DFT results

Formula & Space group & Method & Remark & Result & experiment \\
\hline
beta-TiNaP$_2$O$_7$ & - & r2SCAN+U & - & dE_g/dP 7.3 meV/GPa; computed volume deformation potential of the band gap a$_V$ -0.47 eV; computed rate of change of the minimum vertical gap with the natural logarithm of volume -0.83 eV; slope of ln(magnetic moment) vs. ln(volume) 0.01; incompressibility K 65.2 GPa & - \\
hexagonal SnCuEr$_3$S$_7$ & P6$_3$ & r²SCAN & 4f levels left out & dE_g/dP 25.4 meV/GPa; computed volume deformation potential of the band gap a$_V$ -1.70 eV; computed rate of change of the minimum vertical gap with the natural logarithm of volume -1.71 eV; incompressibility K 67.0 GPa & - \\
orthorhombic GaLi$_3$Cs$_2$O$_4$ & Ibam & r²SCAN & - & dE_g/dP 109 meV/GPa; computed volume deformation potential of the band gap a$_V$ -5.49 eV; computed rate of change of the minimum vertical gap with the natural logarithm of volume -4.70 eV; incompressibility K 50.6 GPa & - \\
rhombohedral SnSb$_6$Te$_{10}$ & R$\bar{3}$m & r2SCAN+rVV10 & - & dE_g/dP -119 meV/GPa; computed volume deformation potential of the band gap a$_V$ 3.61 eV; computed rate of change of the minimum vertical gap with the natural logarithm of volume 3.61 eV; incompressibility K 30.3 GPa & - \\
monoclinic SrHfP$_2$O$_8$ & C2/m & r²SCAN & - & dE_g/dP 17.0 meV/GPa; computed volume deformation potential of the band gap a$_V$ -1.01 eV; computed rate of change of the minimum vertical gap with the natural logarithm of volume -1.01 eV; incompressibility K 59.4 GPa & - \\
triclinic C$_{13}$H$_{10}$ClNO$_3$S & P$\bar{1}$ & r2SCAN+rVV10 & - & dE_g/dP -83.6 meV/GPa; computed volume deformation potential of the band gap a$_V$ 1.14 eV; computed rate of change of the minimum vertical gap with the natural logarithm of volume 0.80 eV; incompressibility K 13.6 GPa & - \\
monoclinic Ba$_3$La$_2$C$_5$O$_{15}$F$_2$ & C2/m & r²SCAN & - & dE_g/dP 53.2 meV/GPa; computed volume deformation potential of the band gap a$_V$ -3.81 eV; computed rate of change of the minimum vertical gap with the natural logarithm of volume -3.96 eV; incompressibility K 71.6 GPa & - \\
C12H16CdK2N12O16 & C2/m & r2SCAN+rVV10 & - & dE_g/dP -20.2 meV/GPa; computed volume deformation potential of the band gap a$_V$ 0.51 eV; computed rate of change of the minimum vertical gap with the natural logarithm of volume 0.25 eV; incompressibility K 25.3 GPa & - \\
triclinic AgH$_3$C$_5$O$_3$S & P$\bar{1}$ & r²SCAN & - & dE_g/dP 14.9 meV/GPa; computed volume deformation potential of the band gap a$_V$ -0.23 eV; computed rate of change of the minimum vertical gap with the natural logarithm of volume 0.33 eV; incompressibility K 15.4 GPa & - \\
orthorhombic SCl$_2$ & P2$_1$2$_1$2$_1$ & r2SCAN+rVV10 & - & dE_g/dP -10.0 meV/GPa; computed volume deformation potential of the band gap a$_V$ 0.11 eV; computed rate of change of the minimum vertical gap with the natural logarithm of volume 0.12 eV; incompressibility K 11.3 GPa & - \\
monoclinic MnLaSrN$_4$ & P2$_1$/m & r²SCAN & - & dE_g/dP 1.3 meV/GPa; computed volume deformation potential of the band gap a$_V$ -0.08 eV; computed rate of change of the minimum vertical gap with the natural logarithm of volume -0.64 eV; incompressibility K 64.8 GPa & - \\
monoclinic CoC$_4$O$_4$·4H$_2$O & C2/c & r2SCAN+U+rVV10 & - & dE_g/dP -132 meV/GPa; computed volume deformation potential of the band gap a$_V$ 3.15 eV; computed rate of change of the minimum vertical gap with the natural logarithm of volume 3.15 eV; slope of ln(magnetic moment) vs. ln(volume) -0.01; incompressibility K 23.8 GPa & - \\
monoclinic ZrCu$_2$Se$_2$S & C2/m & r²SCAN & - & dE_g/dP -43.0 meV/GPa; computed volume deformation potential of the band gap a$_V$ 2.16 eV; computed rate of change of the minimum vertical gap with the natural logarithm of volume 0.69 eV; incompressibility K 50.3 GPa & - \\
triclinic SbP$_4$O$_{12}$ & P$\bar{1}$ & r²SCAN & - & dE_g/dP -142 meV/GPa; computed volume deformation potential of the band gap a$_V$ 4.08 eV; computed rate of change of the minimum vertical gap with the natural logarithm of volume 4.13 eV; incompressibility K 28.8 GPa & - \\
monoclinic BiLi$_5$O$_5$ & C2/m & r²SCAN & - & dE_g/dP 35.9 meV/GPa; computed volume deformation potential of the band gap a$_V$ -3.15 eV; computed rate of change of the minimum vertical gap with the natural logarithm of volume -4.61 eV; incompressibility K 87.8 GPa & - \\
monoclinic CoAsO$_4$ & C2/m & r2SCAN+U+rVV10 & - & dE_g/dP -12.5 meV/GPa; computed volume deformation potential of the band gap a$_V$ 0.52 eV; computed rate of change of the minimum vertical gap with the natural logarithm of volume 0.02 eV; incompressibility K 42.0 GPa & - \\
cubic Na3PSe4 & I-43m & r²SCAN & - & dE_g/dP -95.9 meV/GPa; computed volume deformation potential of the band gap a$_V$ 2.24 eV; computed rate of change of the minimum vertical gap with the natural logarithm of volume 2.24 eV; incompressibility K 23.3 GPa & - \\
tetragonal CaGeSe$_2$ & P4/mmm & r²SCAN & - & dE_g/dP -44.2 meV/GPa; computed volume deformation potential of the band gap a$_V$ 2.51 eV; computed rate of change of the minimum vertical gap with the natural logarithm of volume 2.51 eV; incompressibility K 56.9 GPa & - \\
Rb2TaTe3 & P-1 & r2SCAN+rVV10 & - & dE_g/dP -25.3 meV/GPa; computed volume deformation potential of the band gap a$_V$ 0.34 eV; computed rate of change of the minimum vertical gap with the natural logarithm of volume 0.97 eV; incompressibility K 13.6 GPa & - \\
orthorhombic perovskite CeBaO$_3$ & Pnma & r²SCAN & - & dE_g/dP 10.8 meV/GPa; computed volume deformation potential of the band gap a$_V$ -1.30 eV; computed rate of change of the minimum vertical gap with the natural logarithm of volume -1.30 eV; incompressibility K 120 GPa & - \\
trigonal Mg$_2$CaSb$_2$ & P$\bar{3}$m1 & r2SCAN+rVV10 & - & dE_g/dP -35.2 meV/GPa; computed volume deformation potential of the band gap a$_V$ 1.56 eV; computed rate of change of the minimum vertical gap with the natural logarithm of volume -1.32 eV; incompressibility K 44.4 GPa & - \\
C14H20N2NaO2P & Cc & r2SCAN+rVV10 & - & dE_g/dP -61.8 meV/GPa; computed volume deformation potential of the band gap a$_V$ 0.64 eV; computed rate of change of the minimum vertical gap with the natural logarithm of volume 0.53 eV; incompressibility K 10.3 GPa & - \\
triclinic Ta$_2$CrMg$_2$O$_8$ & P$\bar{1}$ & r2SCAN+U & - & dE_g/dP -82.4 meV/GPa; computed volume deformation potential of the band gap a$_V$ 9.68 eV; computed rate of change of the minimum vertical gap with the natural logarithm of volume 9.56 eV; slope of ln(magnetic moment) vs. ln(volume) 0.22; incompressibility K 117 GPa & - \\
trigonal PtCs$_2$F$_6$ & P$\bar{3}$m1 & r²SCAN & - & dE_g/dP 4.8 meV/GPa; computed volume deformation potential of the band gap a$_V$ -0.12 eV; computed rate of change of the minimum vertical gap with the natural logarithm of volume -0.19 eV; incompressibility K 24.1 GPa & - \\
monoclinic C$_4$H$_{18}$B$_{12}$ & C2/c & r2SCAN+rVV10 & - & dE_g/dP -60.0 meV/GPa; computed volume deformation potential of the band gap a$_V$ 0.53 eV; computed rate of change of the minimum vertical gap with the natural logarithm of volume 0.06 eV; incompressibility K 8.8 GPa & - \\
calcium ferrite (Fe$_2$CaO$_4$) & - & r2SCAN+U & - & dE_g/dP -8.4 meV/GPa; computed volume deformation potential of the band gap a$_V$ 1.49 eV; computed rate of change of the minimum vertical gap with the natural logarithm of volume 1.42 eV; slope of ln(magnetic moment) vs. ln(volume) 0.08; incompressibility K 179 GPa & bulk modulus = 181 GPa (synchrotron powder diffraction in a diamond anvil cell) \\
triclinic C$_8$H$_{14}$O$_8$ & P$\bar{1}$ & r2SCAN+rVV10 & - & dE_g/dP -28.5 meV/GPa; computed volume deformation potential of the band gap a$_V$ 0.49 eV; computed rate of change of the minimum vertical gap with the natural logarithm of volume 0.79 eV; incompressibility K 17.2 GPa & - \\
orthorhombic MoCaSr$_2$N$_4$ & Pmn2$_1$ & r²SCAN & - & dE_g/dP 26.9 meV/GPa; computed volume deformation potential of the band gap a$_V$ -1.97 eV; computed rate of change of the minimum vertical gap with the natural logarithm of volume -1.01 eV; incompressibility K 73.3 GPa & - \\
monoclinic Al$_2$(HPO$_3$)$_3$·4H$_2$O & P2$_1$ & r²SCAN & - & dE_g/dP 134 meV/GPa; computed volume deformation potential of the band gap a$_V$ -4.08 eV; computed rate of change of the minimum vertical gap with the natural logarithm of volume -4.21 eV; incompressibility K 30.5 GPa & - \\
monoclinic C$_{16}$H$_{14}$MnN$_8$ & P2$_1$/c & r2SCAN+rVV10 & - & dE_g/dP -25.0 meV/GPa; computed volume deformation potential of the band gap a$_V$ 0.24 eV; computed rate of change of the minimum vertical gap with the natural logarithm of volume 0.24 eV; slope of ln(magnetic moment) vs. ln(volume) -0.05; incompressibility K 9.6 GPa & - \\
BaLa2TeO7 & P21/c & r²SCAN & - & dE_g/dP 32.3 meV/GPa; computed volume deformation potential of the band gap a$_V$ -2.93 eV; computed rate of change of the minimum vertical gap with the natural logarithm of volume -3.29 eV; incompressibility K 90.8 GPa & - \\
trigonal PtPdMnO$_6$ & P$\bar{3}$1c & r²SCAN & - & dE_g/dP 15.7 meV/GPa; computed volume deformation potential of the band gap a$_V$ -3.41 eV; computed rate of change of the minimum vertical gap with the natural logarithm of volume -3.88 eV; slope of ln(magnetic moment) vs. ln(volume) 0.80; incompressibility K 217 GPa & - \\